At the DFT (PBEsol) level, Hf1 Pd1 Si1 in Pnma, no. 62 shows a compression modulus of 186 GPa.
At the DFT (r2SCAN) level, NaAu4Hg in F-43m shows a decomposition energy (negative if stable) of -11 meV atom⁻¹ and a N(EF) of 0.20 per eV per atom.
Experimentally, unstrained InTe (cubic rocksalt, Fm-3m) has an electron–phonon coupling constant of 0.63 (by McMillan's formula, specific heat with McMillan formula). According to DFT (PBEsol), indium monotelluride-II (-2% biaxial strain in the (111) plane) has an ab-plane electron-phonon resistivity at 300 K of 17.44 micro-ohm cm, a phonon-limited resistivity along the c axis at 300 K of 15.95 micro-ohm cm, an EPC constant λ of 0.615 and a 300 K electron mean free path of 7.045 nm.
At the r2SCAN+U level, Co2 Cs1 F7 in Pmc21, no. 26 shows a calculated density of 4.29 g cm⁻³ and a decomposition energy (negative if stable) of 15 meV atom⁻¹.
At the r2SCAN+rVV10 level, half-Heusler HfPtGe in F-43m, no. 216 shows a formation energy of -1.06 eV/atom.
According to r2SCAN+rVV10, K1 Ni4 Se3 in P4/mmm, no. 123 has a calculated density of 6.11 g cm⁻³, a decomposition energy (negative if stable) of 89 meV atom⁻¹, an atomisation energy per atom of 4.00 eV/atom and a N(EF) of 0.80 per eV per atom.
At the DFT (r2SCAN) level, Cs1 F6 K1 Mg2 in P-6m2, no. 187 shows a formation energy of -3.47 eV/atom.
At the DFT (PBE) level, Ga2 Yb1 in P63/mmc, no. 194 shows a net spin moment of 0.00 Bohr magnetons per atom.
According to hybrid DFT (HSE06), In1 K2 Te4 Tl1 in I-4, no. 82 has a formation energy of -0.69 eV/atom.
In experiments on Ti3In (P63/mmc), a = 5.85 Å (Ni3Sn type). At the DFT (r2SCAN) level, D019 Ti3In shows a calculated density of 5.968 g cm⁻³, a mean distance to the closest neighbouring atom of 2.928 Å, a cell length a of 5.899 Å, a c-axis lattice parameter of 4.771 Å and a mean In-site bond distance (CN = 12) of 2.944 Å.
At the hybrid DFT (HSE06) level, As2 H1 Na5 in Amm2, no. 38 shows a calculated direct band gap of 1.06 eV.
According to DFT (r2SCAN), Cs2KGaF6 in Fm-3m has a net spin moment of 0.00 Bohr magnetons per atom.
At the DFT (PBE) level, Co7 Ni1 in Im-3m, no. 229 shows a formation energy of 0.09 eV/atom.
At the r2SCAN level, 10^20 cm⁻³ Nb-doped WS2 from growth at 1100 °C and anion share 0.65 (remark: in holes, at the solubility limit) shows a log10 of the maximum achievable doping in cm⁻³ of 20.78.
At the r2SCAN+rVV10 level, CsCd4As3 in P4/mmm shows a calculated density of 6.14 g cm⁻³, a decomposition energy (negative if stable) of -12 meV atom⁻¹ and an atomisation energy per atom of 2.27 eV/atom.
At the DFT (r2SCAN) level, NaCaC2 in Imm2 shows a calculated band-gap energy of 0.00 eV.
According to DFT (PBE), CaC2-type strontium carbide (+1% uniaxial strain along [110]) has an E_strain of 0.409 meV atom⁻¹ and a longitudinal stress in uniaxial tension (+) or compression (−) of 0.791 GPa.
At the mBJ level, K2NiF6 in Fm-3m shows a calculated band-gap energy of 4.11 eV.
At the DFT (PBEsol) level, Be1 S4 Zn3 in P-43m, no. 215 shows a conduction-band effective mass of 0.23 m₀.
According to DFT (r2SCAN), WC-type zirconium monotelluride (+2.4% uniaxial strain along [0001], other dimensions held) (remark: doubtful) has a density of electronic states g(E) within roughly 0.2 eV on either side of the Fermi level of 0.143 states/eV per atom.
According to DFT (PBE), marcasite-type ruthenium diarsenide has a calculated Eg^dir of 0.806 eV.
At the r2SCAN+rVV10 level, Br6 Pb1 Th1 in P-6, no. 174 shows an average volume per atom of 30.7 Å3/atom.
At the r2SCAN+rVV10 level, Sb2 Te1 Th3 in I4/mmm, no. 139 shows a formation energy of -1.12 eV/atom.
According to r2SCAN+rVV10, Ga2S3 in C2/m has a net spin moment of 0.00 Bohr magnetons per atom.
At the PBEsol+DMFT at 600 K with a fixed double counting, paramagnetic level, Cr3 Ge3 Hf1 Ti2 in Pnma, no. 62 shows a gap in the paramagnetic DMFT spectral function of 0.0 eV, a DMFT mass enhancement of 1.9, a DMFT electronic specific heat coefficient per formula unit of 38.8 mJ/(mol K²), an instantaneous local moment from dynamical mean-field theory of 2.42 Bohr magnetons and a long-time local moment from DMFT of 1.2 Bohr magnetons.
Experimentally, SiO2 (amorphous) has a surface ionisation energy of 9.4 eV. At the PBEsol+D3 level, a (110) slab of orthorhombic tridymite (silica) in C2221, no. 20 (4.4 Å film) shows a VBM depth below vacuum of 8.09 eV.
According to r2SCAN, harmonic, Be3 Co2 Ni1 in P-3m1, no. 164 has an ω_upper/ω_lower of the lowest phonon gap (r2SCAN, 1 if none) of 1.74, a maximum phonon frequency (r2SCAN) of 544 1/cm, a softest optical mode frequency at the Γ point (r2SCAN, negative for an unstable mode) of 229 1/cm, a Ni phonon band center from r2SCAN of 234 1/cm, an RMS displacement of Ni along one axis at 298 K (r2SCAN) of 0.058 Å and an RMS displacement of Ni along one axis at 0 K (r2SCAN) of 0.0369 Å.
According to r2SCAN+U, Ca3 F12 Na2 V2 in C2/m, no. 12 has a max. atomic moment of 2.22 Bohr magnetons, a magnetisation μ0M of 0.00 T and an E(lowest non-FM order) − E(FM) of -63 meV per magnetic atom.
According to hybrid DFT (HSE06), Ge1 Se2 Sn1 in Pmc21, no. 26 has a calculated band-gap energy of 1.14 eV.
According to DFT (r2SCAN), Co1 La3 Sb4 Te2 in P21/m, no. 11 (remark: the magnetic order is undecided) has a max. atomic moment of 1.32 Bohr magnetons, a magnetisation μ0M of 0.05 T, an absolute value of the spin polarization at EF of 16 % and an E(lowest non-FM order) − E(FM) of 0.0 meV per magnetic atom.
According to r2SCAN+rVV10, Cs2 Po1 Se3 in Cm, no. 8 has a formation energy of -0.87 eV/atom.
According to PBEsol+DMFT at 600 K, paramagnetic, VO in R3m (double counting: following, kelvin: 600) has a gap in the paramagnetic DMFT spectral function of 2.1 eV, a maximum persistent local moment μ_loc (one Cartesian component, paramagnetic DMFT) of 2.9 Bohr magnetons and a largest instantaneous local magnetic moment along one axis from DMFT of 2.95 Bohr magnetons.